Simulation summary

Task: estimate the HSE06 result for TlGeBrF2 in P2_1/m.
Answer: calculated E_gap 3.83 eV

Task: estimate the r2SCAN result for ZnSnTeO6 in P-31c.
Answer: energy above hull (E_hull) 72 meV atom⁻¹, cohesive energy of the solid 4.08 eV atom⁻¹, volumetric mass density 6.45 g/cc and ΔH_f (incl. SOC) -1.393 eV atom⁻¹

Q: What does r2SCAN give for Sc2Rh3Ir3B4 in P2/m?
A: The scandium 3d occupation number per atom is 1.8, the mean energy of the filled scandium 3d states measured from the Fermi level is -2.32 eV, the rhodium 4d occupation number per atom is 8.2, the mean energy of the filled rhodium 4d states measured from the Fermi level is -3.71 eV, the iridium 5d occupation number per atom is 7.8 and the mean energy of the filled iridium 5d states measured from the Fermi level is -4.13 eV.

Task: estimate the BEEF-vdW result for Ag12Sn2BiSb in I4/mmm (remark: doubtful: it includes the strain energy of another functional's geometry).
Answer: formation energy 0.05 eV atom⁻¹

Task: estimate the HISS result for a two-dimensional structure of tungsten diselenide.
Answer: calculated largest energy gap near the Fermi level 2.269 eV and calculated E_gap (HOMO-LUMO) 2.269 eV

Task: estimate the r2SCAN result for UPd5Al2 in I4/mmm.
Answer: bulk modulus K 149 GPa

Q: What does PBEsol+DMFT give for V2Fe3Pt3 in Pmmm?
A: The highest long-lived on-site d-electron moment in the paramagnetic (PM) phase is 1.719 μB, the maximum instantaneous local moment of a d shell is 2.361 μB and the QP mass enhancement is 2.556.

In experiments on RbSn2Br5 (I4/mcm), the optical gap is 3.2 eV (powder, optical spectroscopy).
Q: What does evGW0 give for RbSn2Br5 in I4/mcm (on the r2SCAN+rVV10 structure)?
A: The calculated E_gap is 4.11 eV.

Q: What does PBEsol give for Fr3Y2LuS6 in C2/m?
A: The average volume per atom is 28.3 Å³/atom.

Task: estimate the r2SCAN with spin–orbit coupling result for Na5CaTaP4 in Cc.
Answer: SOC-induced valence-band spin splitting 3 meV, magnitude of the conduction-band spin splitting 0.00 meV and spin-splitting parameter α of the conduction band 0.06 eV Å

Task: estimate the r2SCAN+rVV10 shifted to the HSE06 gap result for ordered Cd0.5Zn0.5Se in Pmn2_1.
Answer: long-wavelength index of refraction 2.47, ion-clamped dielectric constant 6.12, index of refraction n for 589 nm light 2.75, birefringence Δn at long wavelengths 0.028, birefringence at a wavelength of 589 nm 0.076 and photon energy hν at the 1 per micron onset of direct absorption 1.99 eV

Q: What does r2SCAN give for the GaP(001)–Ru2Si interface?
A: The interfacial energy is 0.684 J m-2.

Q: What does r2SCAN+U shifted to the HSE06 gap give for Ca2AlWO6 in P2_1/c?
A: The calculated offset of the absorption onset above the band gap is 0.26 eV, the photon energy hν at the 10 per micron onset of direct absorption is 1.92 eV, the direct optical absorption coefficient α at λ = 589 nm is 7.8 per μm and the theoretical maximum power conversion efficiency of a 0.5 μm thick solar cell from direct absorption is 15.4 %.

Q: What does r2SCAN give for Cd at the Ga position (Cd_Ga) (next to 1 Ga and 3 Te) in a sheet of ordered GaTe0.5S0.5 (1 in 18) (remark: doubtful)?
A: The vacuum work function is 5.06 eV.

Task: estimate the r2SCAN with spin–orbit coupling result for iridium(III) bromide in C2/m.
Answer: ratio of electrical conductivity to relaxation time at 900 K without doping 0.00037 ×10¹⁸ per Ω m s

Task: estimate the r2SCAN with HSE06 band edges result for a Sc vacancy (Vac_Sc) in zircon-type scandium vanadate in I4_1/amd (in the growth that favours it most).
Answer: formation energy in the +1 charge state with the Fermi level at the valence band maximum 5.17 eV, formation energy in the 0 charge state with the Fermi level at the valence band maximum 6.67 eV, formation energy in the -1 charge state with the Fermi level at the valence band maximum 7.57 eV and formation energy in the -3 charge state with the Fermi level at the valence band maximum 10.82 eV

Q: What does HSE06 give for cesium tetrachlorocuprate(II) in Pnma?
A: The calculated E_gap is 2.55 eV.

Q: What does r2SCAN+rVV10 give for amorphous AlSiLaOx (Al:Si:La = 56:30:14) (remark: a learned potential made the glass)?
A: The specific mass is 3.52 g/cc.

Q: What does PBEsol give for dihafnium nitride in P-3m1?
A: The magnetization M is 0.00 μB/atom.

Task: estimate the SG4 result for NbPt in Pmma (+1.6% uniaxial strain along [001]).
Answer: average volume per atom 16.0 Å³/atom

Task: estimate the r2SCAN result for Zr3O2 in R-3c.
Answer: real part of the dielectric function at 633 nm 0.77 and dielectric loss factor ε″ at 633 nm wavelength 18

Q: What does r2SCAN give for the ScMnRuSi2 (100) surface in I-4m2 (5.8 Å film)?
A: The surface energy γ is 2.16 J m-2.

Task: estimate the r2SCAN result for Pd5Pt2Cu4 in C2/m.
Answer: CIELAB lightness L* 84, CIELAB a* 1, b* coordinate in CIELAB colour space 5 and chroma C* 5

Q: What does LDA give for MgPd5Sn in P4/mmm?
A: The density of electronic states g(E) within roughly 0.2 eV on either side of the Fermi level is 0.621 states/eV per atom.